Crystal, Symmetry, Case, Method, Remark, Result, experimental value
Mg2IrPd, P4/mmm, -, r²SCAN, -, interband contribution to ε2 at 3 eV 9.6; interband contribution to ε2 at 5 eV 5.6, -
Al31ReO48, R3, -, r²SCAN, -, compression modulus 255 GPa, -
bridgmanite (MgSiO3), Pnma, -, r2SCAN shifted to the HSE06 gap, -, photon energy hν at the 1 per micron onset of direct absorption 8.12 eV; theoretical E_onset − Eg 0.18 eV; photon energy hν at the 10 per micron onset of direct absorption 8.73 eV; absorption coefficient at 589 nm from direct transitions 0.00 per μm; η_max of an ideal 0.5 μm thick solar cell (direct transitions only) 0.0 %, -
orthorhombic SnSe, Pnma, -, PBE+D3, -, compression modulus 35 GPa, bulk modulus = 31 GPa (isothermal)
(11-22) Sc5Pb3 surface, P63/mcm, -, r2SCAN+rVV10, -, surface energy γ 1.31 J/m2, -
Cu3Au-type MnZn3, -, -, r²SCAN, -, scattering efficiency of the strongest Raman line 0 ×10⁻⁹ per cm per sr; total Raman scattering efficiency 0 ×10⁻⁹ per cm per sr, -
HfGeTe, P4/nmm, -, r2SCAN+SOC, "The undoped crystal's own electrons and holes change the coefficient by 10 μV/K or more up to 10²¹ per cm³ at 300 K, up to 10²¹ at 600 K and up to 10²¹ at 900 K, and the second set's often at heavier doping and lower temperature too. Those values, of which some even have their sign reversed, hang on the overlap, and on giving electrons and holes the same relaxation time. r2SCAN can close a real gap. HSE06 gives these bands no gap", "σ/τ (undoped, 300 K) 240 ×10¹⁸ per Ω m s; σ/τ (undoped, 600 K) 240 ×10¹⁸ per Ω m s; σ/τ (undoped, 900 K) 230 ×10¹⁸ per Ω m s", -
LaPdPt2Ga2, P-3m1, -, r²SCAN, -, La 5d contribution to N(EF) in states per eV per La atom 0.46; La 4f contribution to N(EF) in states per eV per La atom 0.068; Pd 4d contribution to N(EF) in states per eV per Pd atom 0.18; Pt 5d contribution to N(EF) in states per eV per Pt atom 0.16; Ga 4s contribution to N(EF) in states per eV per Ga atom 0.047; Ga 4p contribution to N(EF) in states per eV per Ga atom 0.40, -
GaAsO4, C2221, -, AFQMC on cohesion (against r2SCAN), -, change in cohesive energy on going from DFT to auxiliary-field QMC 0.04 eV atom⁻¹, -
La2CuGa, P4/mmm, -, r²SCAN, -, La 5d contribution to N(EF) in states per eV per La atom 0.97; La 4f contribution to N(EF) in states per eV per La atom 0.11; Cu 3d contribution to N(EF) in states per eV per Cu atom 0.13; Ga 4s contribution to N(EF) in states per eV per Ga atom 0.037; Ga 4p contribution to N(EF) in states per eV per Ga atom 0.49, -
(11-20) α-MnBi surface, -, -, r2SCAN+rVV10, -, work function 4.32 eV, -
TiC, P63/mmc, -, GGA-PBEsol, -, volume 10.5 Å^3/atom, TiC (Fm-3m): volume = 10.13 Å³/atom (diffraction)
Ca3Au4Ge2, C2/m, -, r²SCAN, -, N(E) within ~0.4 eV of EF 0.409 states/eV per atom, -
Bi2CuO4, P4/ncc, -, r²SCAN, -, abs(m_spin) on Cu (SOC) 0.61 μ_B, -
K2ZnTe2, Ibam, hole carriers, HSE06+SOC, -, (S²σ/τ)_max at room temperature 7.5 ×10¹⁰ W/(m K² s); (S²σ/τ)_max at T = 600 K 16 ×10¹⁰ W/(m K² s); (S²σ/τ)_max at T = 900 K 20 ×10¹⁰ W/(m K² s), -
SrPtGa4, Cmcm, -, r²SCAN, -, unscreened Drude plasma energy 4.84 eV; lowest bare plasma energy over all polarisations 3.93 eV; lowest plasmon excitation energy 13.42 eV; Q_LSP (−ε′/ε″) at 633 nm 0.53; αs (opaque sample) 30 %; luminous transmittance of a 10 nm thick film 21 %, -
NiSi (011) with a CuPd (110) overlayer, -, -, r2SCAN+rVV10, -, equilibrium interfacial distance d0 1.60 Å, -
C6H14N8O4, P21/c, -, r2SCAN+rVV10, -, volume 8.4 Å^3/atom, -
carlfriesite (CaTe3O8), -, -, r²SCAN, -, ε_inf 4.49; ionic dielectric constant ε_ion 15.1; index of refraction (n) 2.12; birefringence 0.298; sub-bandgap reflectance 0.129; high-frequency polarizability α∞ 20.8 Å³ per formula unit, "refractive index = 2.095 (carlfriesite, single crystal, at 589 nm), size of the birefringence = 0.208 (at 589 nm, difference of the sodium-light indices of Williams and Gaines)"
ZrScInAl, I4/mmm, -, PET-OMat-S (machine-learned potential), -, lowest optical-branch frequency at the BZ center (negative for an imaginary mode) 103.1 cm⁻¹, -
Cs2PtI4, I4/mmm, -, r2SCAN+rVV10 shifted to the HSE06 gap, -, refractive index in the long-wavelength limit 1.90; ε_inf 3.61; refractive index at a wavelength of 589 nm 1.98; Δn (long-wavelength limit) 0.245; Δn at 589 nm 0.306; photon energy hν at the 1 per micron onset of direct absorption 3.39 eV, -
Ge3P4, P-43m, -, r2SCAN shifted to the HSE06 gap, -, refractive index in the long-wavelength limit 3.65; ε_inf 13.3; refractive index at a wavelength of 589 nm 4.28; photon energy hν at the 1 per micron onset of direct absorption 1.18 eV; theoretical E_onset − Eg 0.41 eV; photon energy hν at the 10 per micron onset of direct absorption 1.99 eV, -
Zn2Sn2As3P, C2, oxygen at the phosphorus position, HSE, -, (+/-) thermodynamic transition level above the valence band edge 0.58 eV; (+/-) thermodynamic transition level below the conduction band edge 0.39 eV, -
Rb3KNa4S4, I4mm, -, GGA-PBEsol, -, compression modulus 25 GPa, -
Zr2Sb, I4/mmm, -, r²SCAN, -, DOS at the Fermi level 0.64 per eV per atom, -
Tl3NpSb2Se6, C2/m, -, r2SCAN+rVV10, -, abs(m_spin) on Np (SOC) 3.54 μ_B, -
LaRhPdGa2, P4/nmm, -, r²SCAN, -, reflectance at a wavelength of 450 nm 48 %; reflectance at a wavelength of 550 nm 56 %; reflectance at a wavelength of 633 nm 59 %; reflectance at a wavelength of 650 nm 59 %, -
TaTe2Cl6, P-1, -, r2SCAN+rVV10, -, density 4.24 g cm⁻³; decomposition energy (negative if stable) -1 meV/atom; atomisation energy per atom 3.55 eV atom⁻¹, -
YSb3O9, P21/m, 600 K, r²SCAN, -, a-axis lattice thermal conductivity 5.7 W/m·K; lattice thermal conductivity κl in the b direction 7.2 W/m·K; lattice thermal conductivity along the c axis 5.3 W/m·K, -
Cs2KYbBr6, Fm-3m, -, r2SCAN+rVV10, -, Cs-site Vzz -0.138 ×10²¹ V/m²; Cs quadrupolar asymmetry parameter ηQ 0.00; unsigned quadrupole coupling constant (QCC) of Cs 0.011 MHz; highest nuclear quadrupole resonance frequency of cesium 0.002 MHz; K-site Vzz 0.014 ×10²¹ V/m²; K quadrupolar asymmetry parameter ηQ 0.00, -
(110) In32P31N surface, P-43m, -, r2SCAN+rVV10, -, surface energy γ 0.85 J/m2, -
AgPdAs2O7, C2, -, r²SCAN, -, net spin moment 0.00 μ_B/atom, -